Computed values

At the HSE06 with spin–orbit coupling level, hole transport in ordered Hf0.5Zr0.5O2 (No. 115) shows a highest power factor over relaxation time (300 K) of 54 ×10¹⁰ W/(m K² s), a highest power factor over relaxation time (600 K) of 95 ×10¹⁰ W/(m K² s) and a highest power factor over relaxation time (900 K) of 120 ×10¹⁰ W/(m K² s). According to r2SCAN, monoclinic Cs3DyF6 (No. 12) has a nearest neighbours (Dy–F) of 2.18 Å and a nearest neighbours (Cs–F) of 2.90 Å. According to r2SCAN, tetragonal Ti4CrRu3 (No. 123) has a nearest neighbours (Ti–Ru) of 2.65 Å and a nearest neighbours (Ti–Cr) of 2.67 Å. According to r2SCAN, Ni7CuGeSi3 (Pm) has a density of 7.94 g/cm³, an energy above competing phases of 39 meV/atom, a cohesive energy of 4.93 eV/atom and a states at Fermi level of 0.43 per eV per atom. According to HSE06, tetragonal Na2NbPN4 (No. 82) has a calculated band gap of 3.6 eV. According to rMS-RPBEl, cubic ScTiIrNi(110) surface (No. 216) (10.9 Å film) (remark: doubtful: it includes the strain energy of another functional's geometry) has a surface energy of 1.5 J/m². At the r2SCAN with spin–orbit coupling level, electron transport in tetragonal CuHg2GaS4 (No. 82) (remark: The undoped crystal's own electrons and holes change the coefficient by 10 μV/K or more up to 10¹⁸ per cm³ at 600 K and up to 10¹⁹ at 900 K, and the second set's often at heavier doping and lower temperature too. Those values hang on the gap, and on giving electrons and holes the same relaxation time. r2SCAN usually makes a gap too narrow. HSE06 gives these bands a gap of 0.97 eV) shows a highest power factor over relaxation time (with a coefficient of at least 100 microvolt per K, 600 K) of 2.4 ×10¹⁰ W/(m K² s) and a highest power factor over relaxation time (with a coefficient of at least 100 microvolt per K, 900 K) of 4.6 ×10¹⁰ W/(m K² s). At the r2SCAN level, hexagonal YMgAl (No. 189) shows a mean Bader basin volume (Y) of 18.9 Å³, a mean Bader basin volume (Mg) of 8.4 Å³ and a mean Bader basin volume (Al) of 43.9 Å³. According to r2SCAN, monoclinic La3Al2Ge2 (No. 12) has an electrons per atom (filled shells, Ge 4s) of 1.3, a band centre from the Fermi level (filled shells, Ge 4s) of -8.10 eV, an electrons per atom (filled shells, Ge 4p) of 2.9 and a band centre from the Fermi level (filled shells, Ge 4p) of -1.79 eV. At the optPBE-vdW level, monoclinic Cu2CdGeS3Se (No. 8) (remark: doubtful: the gap is so narrow that the bands may be crossed or inverted) shows a calculated smallest direct gap of 0.117 eV. At the r2SCAN+rVV10 level, hexagonal CeBr2 (No. 194) shows a barrier to sliding of 1.35 meV/Å². According to r2SCAN, tetragonal Mg3RhPd2 (No. 123) has an absorption of a small sphere in water (400 to 700 nm) of 25 μm²/μm³ and an absorption of a small sphere in water (700 to 1350 nm) of 4.5 μm²/μm³. At the r2SCAN level, cubic Mg3VNi2 (No. 227) shows a net magnetic moment of 0.0 μB per atom. At the r2SCAN level, rhombohedral Ba3MgPtO6 (No. 167) shows a highest phonon frequency of 618 cm-1, a highest longitudinal phonon frequency at gamma of 618 cm-1, a mean phonon frequency of 282 cm-1, a Debye temperature of the mean phonon frequency of 542 K, a widest phonon gap of 40 cm-1 and a zero point energy of 52.5 meV/atom. According to r2SCAN+rVV10, trigonal NbV2Se2S4 (No. 156) has a site moments (Nb) of 0.48 μB. At the r2SCAN level, Nb5Si3N (P63/mcm) shows a nearest neighbours (Nb–N) of 2.20 Å and a nearest neighbours (Nb–Si) of 2.64 Å. According to PET-OMat-S (machine-learned potential), tetragonal CaPtTe (No. 109) has a lowest optical phonon at the zone centre (negative if imaginary) of 31.77 cm⁻¹. According to r2SCAN, trigonal BaCa2O3 (No. 164) has a volume of 16 Å³ per atom. At the r2SCAN with spin–orbit coupling level, hole transport in monoclinic Cu2GeSe3 (No. 9) (remark: The undoped crystal's own electrons and holes change the coefficient by 10 μV/K or more up to 10¹⁹ per cm³ at 300 K, up to 10²⁰ at 600 K and up to 10²⁰ at 900 K, and the second set's often at heavier doping and lower temperature too. Those values, of which some even have their sign reversed, hang on the gap, and on giving electrons and holes the same relaxation time. r2SCAN usually makes a gap too narrow. HSE06 gives these bands a gap of 0.42 eV) shows a Seebeck coefficient at 300 K (doping 1e+18 per cm³) of -5 μV/K, a Seebeck coefficient at 300 K (doping 1e+19 per cm³) of 205 μV/K, a Seebeck coefficient at 300 K (doping 1e+20 per cm³) of 140 μV/K and a Seebeck coefficient at 300 K (doping 1e+21 per cm³) of 56 μV/K. At the PBEsol level, gahnite (ZnAl2O4) (remark: the highest polar mode's) shows a TO phonon at Γ of 643 cm⁻¹. At the PBEsol level, tetragonal Ti4PtLi (No. 123) (-1.6% biaxial strain in the (110) plane) shows a density of states within about 0.2 eV of the Fermi level of 0.552 states/eV per atom, an energy relative to the unstrained cell of 3.696 meV/atom and a mean in-plane stress, positive in tension of -2.406 GPa. According to r2SCAN+rVV10, monoclinic Pt2CrSe6 (No. 12) (at 300 K) (remark: metallic, and in good metals electrons carry most of the heat; the lattice part leaves out scattering by electrons, so may be too high) has a lattice thermal conductivity of 9.4 W/(m K), an isotopically pure lattice thermal conductivity of 9.6 W/(m K), a lattice thermal conductivity in 100 nm grains of 6.0 W/(m K), a lattice thermal diffusivity of 5.2 mm²/s, an isochoric heat capacity of 1.81 MJ/(m³ K) and a heat capacity weighted anharmonic linewidth percent of frequency of 0.70. At the r2SCAN+U+rVV10 level, Fr3Mn2Cl8 (C2/m) shows a volume of 33 Å³ per atom. At the r2SCAN+rVV10 with HSE06 band edges level, Fm-3m Cu(100) on Amm2 BaTiO3(100) (remark: this method failed a lab check: a barrier's change between two metals on one substrate) shows an electron barrier of 0.21 eV and a hole barrier of 3.30 eV. According to r2SCAN, hexagonal ErCo3Ga2 (No. 191) has a bulk modulus of 137 GPa. At the r2SCAN level, tetragonal ordered CoIn0.2Al0.8 (No. 123) shows an electrons per atom (filled shells, Al 3p) of 2.3 and a band centre from the Fermi level (filled shells, Al 3p) of -4.26 eV. According to r2SCAN, Mg2FeH6 (Fm-3m) has a volume of 7 Å³ per atom. Experimentally, Mg2FeH6 (Fm-3m) has a volume of 7.38 Å³/atom (diffraction). According to r2SCAN, tetragonal Rh2TiSb (No. 139) has a sizes of spin moments (with spin-orbit coupling, Ti) of 0.21 μB. According to r2SCAN, monoclinic CeTi2O6 (No. 15) has an energy above hull of 40 meV/atom, a cohesive energy of 6.79 eV/atom and a density of 5.20 g/cm³. According to r2SCAN, Ca6In5Ga (Cmmm) has an elastic constant (C11) of 82.9 GPa, an elastic constant (C12) of 2.4 GPa, an elastic constant (C13) of 30.8 GPa, an elastic constant (C22) of 83.6 GPa, an elastic constant (C23) of 30.4 GPa and an elastic constant (C33) of 54.2 GPa. At the r2SCAN level, rhombohedral RbTmO2 (No. 166) (at 600 K) shows a median speed (heat carriers along the best direction) of 2.0 km/s and a median lifetime (heat carriers along the best direction) of 3.5 ps. According to r2SCAN, tetragonal La3AlO5 (No. 123) has a width of the clear window above the lowest plasmon of 0.00 eV, a width of the hyperbolic range of photon energy of 0.74 eV, a chroma C* of 41, a lightness L* of 62, a redness a* of 18 and a yellowness b* of 37.